DFT results

* orthorhombic Sc4C5 (Pbam), (201) slab: r2SCAN surface energy 1.15 J/m²
* monoclinic PaCa2Na3Se6 (C2/m): r²SCAN+rVV10 nearest neighbours (Pa–Se) 2.78 Å, nearest neighbours (Ca–Se) 2.93 Å, nearest neighbours (Na–Se) 2.97 Å
* trigonal PtCaTeO6 (P312): r2SCAN electrons per atom (filled shells, O 2p) 5.0, band centre from the valence band top (filled shells, O 2p) -3.30 eV
* AlB2-type TaB2: r²SCAN+rVV10 bulk modulus 321 GPa; vs lab value: bulk modulus = 336.3 GPa (AlB2-type hexagonal, powder, equation of state from high-pressure X-ray diffraction)
* orthorhombic AgC2N3 (Cmcm): HSE06 (remark: doubtful) hole mass (harmonic mean over directions) 1.120 m_e
* Rb2PdH2 (I4/mmm): HSE06 lattice constant a 4.345 Å, lattice constant c 12.88 Å, density 3.815 g/cm³, mean distance to the nearest neighbour 2.215 Å, shortest distance between two atoms 1.698 Å
* rhombohedral Ag3Y3TeS8 (R-3m), conduction electrons: r²SCAN + SOC highest power factor over relaxation time (300 K) 11 ×10¹⁰ W/(m K² s), highest power factor over relaxation time (600 K) 26 ×10¹⁰ W/(m K² s), highest power factor over relaxation time (900 K) 30 ×10¹⁰ W/(m K² s)
* rock-salt ScSe (Fm-3m), +0.75% biaxial strain in the (110) plane: r²SCAN-L volume 20.5 Å³ per atom; vs lab value: unstrained ScSe (Fm-3m): volume = 20.09 Å³/atom (diffraction)
* trigonal GaIn2As2Sb (P-3m1), (10-10) slab, 13.6-Å-thick slab: vdW-DF2 work function 4.59 eV
* triclinic Li4P4O8N4H4·4H2O (P-1): r2SCAN energy above hull 64 meV/atom, cohesive energy 4.30 eV/atom, density 1.99 g/cm³
* tetragonal Ag2MgBa3 (P4/mmm): r2SCAN reflectance (450 nm) 54 %, reflectance (550 nm) 40 %, reflectance (633 nm) 32 %, reflectance (650 nm) 30 %
* Mo3Al2C(100)/TaAs2(20-1) stack: r²SCAN+rVV10 shortest distance across 2.05 Å, contact potential -0.84 eV
* Y4N2SeS2 (C2/m), electrons: HSE06 + SOC Seebeck coefficient at 300 K (doping 1e+18 per cm³) -552 μV/K, Seebeck coefficient at 300 K (doping 1e+19 per cm³) -355 μV/K, Seebeck coefficient at 300 K (doping 1e+20 per cm³) -169 μV/K, Seebeck coefficient at 300 K (doping 1e+21 per cm³) -27 μV/K
* monoclinic NbTaSe3 (P2_1/m): r2SCAN permittivity at 633 nm (ε1) 11, permittivity at 633 nm (ε2) 8.5
* trigonal Zn3Hg4CdS8 (P3m1), substitutional Mg on the Zn site (Mg_{Zn}) (site 3 of 3), 1-in-9 replacement: LDA (remark: doubtful: it includes the strain energy of another functional's geometry) substitution energy -1.16 eV
* monoclinic PdAsO4 (C2/c): r²SCAN shifted to the HSE06 gap theoretical onset above band gap 0.00 eV, onset of direct absorption at 10 per μm 1.69 eV, direct absorption at 589 nm 8.9 per μm, efficiency of an ideal solar cell 0.5 μm thick by direct absorption 30.1 %
* GaSiO3 (P-31m): HSE06 magnetic moment 0.00 μB per atom
* Ba2InSnAs (P21/m): HSE06 theoretical band gap 0.17 eV
* orthorhombic SnGa2Rh (Cmcm): r2SCAN states at the Fermi level 0.29 per eV per atom
* tetragonal ordered CaGa2.5Al1.5 (P-4m2): r2SCAN permittivity at 633 nm (ε1) 4.6, permittivity at 633 nm (ε2) 35
* BaSrCu2S3 (P21): HSE06 magnetic moment 0.00 μB per atom
* rhombohedral Np3YCs4S8 (R-3m): r²SCAN+rVV10 energy above hull 0.0 meV/atom, cohesive energy 4.92 eV/atom, density 5.50 g/cm³, formation energy with spin-orbit coupling -1.950 eV/atom
* monoclinic YHo2DyN4 (P2/m): r2SCAN electron mass (along b) 0.19 m_e, electron mass (along [10−1]) 0.20 m_e, electron mass (along [101]) 0.20 m_e
* tetragonal RhFe3NbHf (P4mm): r²SCAN+DMFT at 600 K with a fixed double counting magnetic ions' share of the states at the poorer edge of the gap by DMFT, taken as 0 if there is no gap or a wide band sets it 0.00 %